| formula | space group | system | method | V/N [Å3/atom] | experiment |
|---|---|---|---|---|---|
| AgIn2 | P-3m1 | - | DFT (PBEsol) | 22 | AgIn2 (I4/mcm): volume 22.17 Å³/atom (diffraction) |
| GdGa4 | Imma | - | r2SCAN meta-GGA | 19 | - |
| Nb5Rh3N | P6_3/mcm | - | r2SCAN meta-GGA | 15 | - |
| Ge2SiC | P-4m2 | -3% (001) biaxial strain | PET-OMat-S (machine-learned potential) | 16 | - |
| InGaAlN3 | P3m1 | -1.6% biaxial strain in the (0001) plane | DFT (PBEsol) | 12 | - |
| Sc3O3(AsO4) | R3m | - | r2SCAN meta-GGA | 14 | - |
| Lu2TiO5 | C2/m | - | r2SCAN meta-GGA | 12 | - |
| Sc2GaN3 | P-3m1 | - | DFT (PBE) | 11 | - |
| Nd5Sb3 | P6_3/mcm | - | DFT (PBE) | 31 | - |
| zinc blende cadmium(II) telluride | - | +0.5% (001) biaxial strain | DFT-LDA | 33 | unstrained CdTe (F-43m): volume 34.01 Å³/atom (diffraction) |
| zinc-blende CdS | F-43m | - | revPBE+D3(BJ) | 25 | volume 24.81 Å³/atom (diffraction) |
| NaCl-type lutetium(III) nitride | - | - | r2SCAN meta-GGA | 13 | volume 13.53 Å³/atom (diffraction) |
| RaThBr6 | C2/c | - | r²SCAN+rVV10 | 37 | - |
| KNa2CuO2 | I4mm | - | r2SCAN meta-GGA | 17 | - |
| Na2MgI4 | Pnma | - | r2SCAN meta-GGA | 39 | - |
| Cs2YInBr6 | Fm-3m | - | r²SCAN+rVV10 | 40 | - |
| RuSbS | P2_1/c | - | r2SCAN meta-GGA | 18 | - |
| BeAs | F-43m | - | r²SCAN+rVV10 | 17 | - |
| ZrCu2Al3 | P6/mmm | - | r2SCAN meta-GGA | 15 | - |
| In2TeSe2 | Cm | - | DFT (PBE) | 33 | - |
| zinc dinitrate | R-3 | - | r²SCAN+rVV10 | 11 | - |
| ZrWC | P3m1 | - | DFT (PBE) | 15 | - |
| CsPt2Sb2 | I4/mmm | - | r²SCAN+rVV10 | 29 | - |
| zinc-blende BP | F-43m | - | DFT (PBEsol) | 12 | volume 11.77 Å³/atom (diffraction) |
| L21 ZrCu2Al | - | - | r2SCAN meta-GGA | 15 | - |
| K2GdO3 | P2/m | - | r2SCAN meta-GGA | 17 | - |
| Pb2CdTeO6 | R-3 | - | HSE06 hybrid DFT | 14 | - |
| SrCaSi2N4 | Pc | - | r2SCAN meta-GGA | 13 | - |
| tin(II) tungstate | P2_1/c | - | r²SCAN+rVV10 | 16 | SnWO4 (Pnna): volume 13.65 Å³/atom (diffraction) |
| beta1-Cu3Al | - | - | PET-MAD-S 1.6 (machine-learned potential) | 12 | - |
| rhombohedral germanium(II) selenide | - | - | PET-OMAD-S (machine-learned potential) | 22 | GeSe (Pnma): volume 22.57 Å³/atom (diffraction) |
| Sr4Fe3ZrO12 | P4/mbm | - | r²SCAN+U | 12 | - |